{"compound": "LaAlO3", "space_group": "#63", "method": "r²SCAN", "bulk modulus K [GPa]": 138, "experimental value": "LaAlO3 (rhombohedral perovskite, R-3c): bulk modulus 177 GPa (XRD)"}
{"compound": "mullite-type Bi2Al4O9", "system": "F_{O} defect, 4g site at (0.14, 0.07, 0)", "method": "r2SCAN with HSE06 band edges", "remark": "further charges may be stable", "emission FWHM at 300 K for hole capture in charge state 0 [eV]": 0.64}
{"compound": "Ba6Ti5OS15", "space_group": "#20", "method": "r²SCAN", "splitting of the top two valence bands [eV]": 0.00}
{"compound": "MnRh5", "space_group": "#38", "method": "r2SCAN with spin–orbit coupling", "MAE per unit volume [MJ/m³]": 0.72, "E_MCA [meV per magnetic atom]": 0.37}
{"compound": "Ba2Zn2Ga3", "space_group": "C2/m", "method": "r²SCAN", "small-sphere absorption in water over the 400–700 nm range [μm²/μm³]": 16, "small-sphere absorption in water over the 700–1350 nm range [μm²/μm³]": 6.0}
{"compound": "Ti4TaV3Mn2", "space_group": "#38", "method": "r²SCAN", "min. optical phonon freq. at Γ (imag. as negative) [cm-1]": 84.72}
{"compound": "LiCdPS4", "space_group": "#82", "method": "r2SCAN shifted to the HSE06 gap", "refractive index at 589 nm (E ⊥ c)": 2.22, "refractive index along the c axis at 589 nm": 2.15}
{"compound": "Ba3SnS4", "space_group": "#25", "method": "r²SCAN", "remark": "signs depend on the cell's orientation", "SHG coefficient d31 [pm/V]": -155, "SHG coefficient d33 [pm/V]": -22.5, "SHG coefficient d32 [pm/V]": -0.07}
{"compound": "CuIn2AsS2", "space_group": "#119", "system": "Mg_{i} defect", "method": "a hydrogen-like model (on r2SCAN's band mass)", "remark": "a hydrogen-like estimate", "position of the defect's donor level below E_CBM [eV]": 0.01, "deepest defect level measured from the nearest band edge [eV]": 0.03}
{"compound": "Ti5Co4Ag", "space_group": "#123", "method": "r²SCAN", "mean Bader basin volume V_Bader of Ti [Å³]": 10.4, "mean Bader basin volume V_Bader of Co [Å³]": 16.8, "mean Bader basin volume V_Bader of Ag [Å³]": 21.7}
{"compound": "ZrRuRhZn", "space_group": "#47", "method": "r²SCAN", "small-sphere absorption in water over the 400–700 nm range [μm²/μm³]": 8.6, "small-sphere absorption in water over the 700–1350 nm range [μm²/μm³]": 6.5}
{"compound": "Y3IrB7", "space_group": "#63", "method": "r²SCAN", "mean Bader basin volume V_Bader of Y [Å³]": 13.7, "mean Bader basin volume V_Bader of Ir [Å³]": 16.3, "mean Bader basin volume V_Bader of B [Å³]": 10.2}
{"compound": "amorphous Sb33Ge14Te53", "method": "r2SCAN+rVV10", "remark": "a learned potential made the glass; this method failed its lab check; its conductivities tend to be low", "κ at 300 K in the Allen-Feldman model [W/m·K]": 0.162, "thermal diffusivity a (T = 300 K) [mm²/s]": 0.135}
{"compound": "fcc Al(110)/orthorhombic CoAsS(100) stack, lattice match 4", "method": "r2SCAN+rVV10 with HSE06 band edges", "remark": "this method failed a lab check: a barrier's change between two metals on one substrate", "n-SBH [eV]": 0.784, "p-SBH [eV]": 1.00}
{"compound": "Ba8Pt3S", "space_group": "R-3m", "method": "r2SCAN+rVV10", "E_f [eV per atom]": -0.87}
{"compound": "Sr2Sn2N", "space_group": "#11", "system": "119Sn Mössbauer parameters", "method": "r2SCAN+rVV10", "⟨δ⟩ relative to CaSnO3 or SnO2 [mm/s]": 2.02}
{"compound": "Ca2AlTiO6", "space_group": "C2/m", "method": "r²SCAN", "magnetization M [Bohr magnetons per atom]": 0.10}
{"compound": "ordered BaPd3Ga0.5Al0.5", "space_group": "#166", "method": "r²SCAN", "wavelength of the dip in R(λ) [nm]": 610, "reflectance at the dip [%]": 50}
{"compound": "TiNbMoIr", "space_group": "#216", "method": "r²SCAN", "imaginary part of the dielectric constant due to interband transitions at 0.5 eV": 22, "imaginary part of the dielectric constant due to interband transitions at 0.75 eV": 46, "imaginary part of the dielectric constant due to interband transitions at 1 eV": 39, "imaginary part of the dielectric constant due to interband transitions at 1.25 eV": 26, "imaginary part of the dielectric constant due to interband transitions at 1.5 eV": 37, "imaginary part of the dielectric constant due to interband transitions at 2 eV": 54}
{"compound": "LuYGaSbO7", "space_group": "#15", "method": "r²SCAN", "bulk modulus K [GPa]": 178}
{"compound": "LuNbS4", "space_group": "#13", "method": "PBEsol", "remark": "without LO-TO splitting", "ω_max(Γ) [cm-1]": 428}
{"compound": "TlGaTeO6", "space_group": "#163", "method": "r²SCAN", "principal EFG component Vzz at the Te site [×10²¹ V/m²]": 3.24, "asymmetry parameter of the electric field gradient at Te": 0.00, "principal EFG component Vzz at the O site [×10²¹ V/m²]": -11.5, "asymmetry parameter of the electric field gradient at O": 0.81, "abs(CQ) for O [MHz]": 7.10, "highest nuclear quadrupole resonance frequency of oxygen [MHz]": 1.94}
{"compound": "ErNi4B", "space_group": "#191", "method": "r²SCAN", "5d-projected electron count per Er site in the occupied bands": 2.3, "occupied Er 5d band centre relative to EF [eV]": -3.08, "3d-projected electron count per Ni site in the occupied bands": 8.8, "occupied Ni 3d band centre relative to EF [eV]": -2.19, "2p-projected electron count per B site in the occupied bands": 2.7, "occupied B 2p band centre relative to EF [eV]": -4.59}
{"compound": "LaLuS3", "space_group": "#63", "method": "r²SCAN", "hole effective mass along c [m_0]": 0.33, "a-axis hole mass mh,a [m_0]": 1.2, "hole eff. mass (b direction) [m_0]": 1.3}
{"compound": "Sr4Sn4O11", "space_group": "#1", "method": "r²SCAN", "maximum Pockels coefficient r_max [pm/V]": 71.1, "(n³r)_max [pm/V]": 878, "largest electro-optic n³r normalised to the permittivity along the field [pm/V]": 31.6}
{"compound": "SiAs2Te4", "space_group": "#166", "system": "valence-band holes", "method": "r2SCAN with spin–orbit coupling", "remark": "The undoped crystal's own electrons and holes change the coefficient by 10 μV/K or more up to 10²⁰ per cm³ at 300 K, up to 10²⁰ at 600 K and up to 10²¹ at 900 K, and the second set's often at heavier doping and lower temperature too. Those values, of which some even have their sign reversed, hang on the overlap, and on giving electrons and holes the same relaxation time. r2SCAN can close a real gap. HSE06 gives these bands a gap of 0.02 eV", "S at carrier concentration 1e+18 cm⁻³ and T = 900 K [μV K⁻¹]": -21, "S at carrier concentration 1e+20 cm⁻³ and T = 900 K [μV K⁻¹]": 18, "S at carrier concentration 1e+21 cm⁻³ and T = 900 K [μV K⁻¹]": 81}
{"compound": "ordered Mg0.5Hg0.25Zn0.25Se0.25Te0.75", "space_group": "#38", "method": "vdW-DF-C09", "hole effective mass (harmonic mean over directions) [m_0]": 0.468}
{"compound": "In3ZrF7", "space_group": "#1", "method": "r2SCAN+rVV10 and r2SCAN", "remark": "signs depend on the cell's orientation", "piezoelectric matrix element e31 (stress-charge form) [C m⁻²]": 0.10, "piezoelectric matrix element e32 (stress-charge form) [C m⁻²]": 0.92, "piezoelectric matrix element e33 (stress-charge form) [C m⁻²]": 0.24, "piezoelectric matrix element e34 (stress-charge form) [C m⁻²]": -0.09, "piezoelectric matrix element e35 (stress-charge form) [C m⁻²]": -0.05, "piezoelectric matrix element e36 (stress-charge form) [C m⁻²]": 0.29}
{"compound": "Sr2ZnN2", "space_group": "#139", "system": "Zn_{Sr} defect, optimal growth conditions for forming the defect", "method": "r2SCAN with HSE06 band edges", "defect formation energy ΔHD,q (q = +2, EF = EV) [eV]": 3.21, "defect formation energy ΔHD,q (q = +1, EF = EV) [eV]": 3.22, "defect formation energy ΔHD,q (q = 0, EF = EV) [eV]": 2.39, "defect formation energy ΔHD,q (q = -1, EF = EV) [eV]": 4.41, "defect formation energy ΔHD,q (q = -2, EF = EV) [eV]": 6.46}
{"compound": "K2NaVI6", "space_group": "#148", "method": "r2SCAN+U+rVV10", "energy above hull (E_hull) [meV/atom]": 49, "density ρ [g cm⁻³]": 4.00, "spin-orbit-corrected formation energy per atom [eV per atom]": -1.145}
{"compound": "YCo2GaC", "space_group": "Cmcm", "method": "r²SCAN", "plasma energy [eV]": 2.83, "Fermi velocity vF (rms) [×10⁵ m/s]": 2.81, "figure of merit ρ0λ [×10⁻¹⁶ Ω m²]": 18.7, "ωp,min [eV]": 2.36, "maximum Drude plasma frequency [eV]": 3.09, "resistivity–mean free path product along the best axis [×10⁻¹⁶ Ω m²]": 15.1}
{"compound": "Cd2SnSiAs4", "space_group": "I-4", "system": "at 600 K", "method": "r2SCAN+rVV10", "a-axis lattice thermal conductivity of a single 100 nm grain [W/m·K]": 1.5, "single-grain lattice thermal conductivity κl (b axis, 100 nm grain) [W/m·K]": 1.5, "intragrain lattice thermal conductivity along c for a grain size of 100 nm [W/m·K]": 1.3}